Simulation summary

Within HSE06, orthorhombic Ga2SrTe4 [Cccm, orthorhombic] is found to have a calculated smallest valence-to-conduction band separation at the same k-point of 1.24 eV and a calculated SOC-corrected band gap of 0.85 eV. Experiment gives Ga2SrTe4 (I4/mcm) a band gap of 0.93 eV (powder, 295 K, diffuse reflectance).

monoclinic AlN5Si3 [Pm, monoclinic] (ISPIN = 1) was studied in r²SCAN, where its calculated smallest valence-to-conduction band separation at the same k-point equals 1.41 eV.

triclinic C12H8N2O9P2VZn2 [P-1, triclinic] was studied in HSE06, where its calculated smallest valence-to-conduction band separation at the same k-point equals 3.28 eV.

monoclinic Ba3Cu4O20SrY8 [Pm, monoclinic] was studied in r²SCAN, where its calculated smallest valence-to-conduction band separation at the same k-point equals 1.62 eV.

Within HSE06, orthorhombic H6OSi2 [P212121, orthorhombic] is found to have a calculated smallest valence-to-conduction band separation at the same k-point of 6.76 eV and a calculated SOC-corrected band gap of 6.62 eV.

triclinic C10H12N2O3S [P-1, triclinic] was studied in r2SCAN+rVV10, where its calculated smallest valence-to-conduction band separation at the same k-point equals 2.51 eV.

triclinic Ag6MgMo10O33 [P1, triclinic] was studied in r2SCAN+U, where its calculated smallest valence-to-conduction band separation at the same k-point equals 1.27 eV.

Tl2WOCl5 [I4mm] was studied in HSE06, where its calculated smallest valence-to-conduction band separation at the same k-point equals 2.63 eV.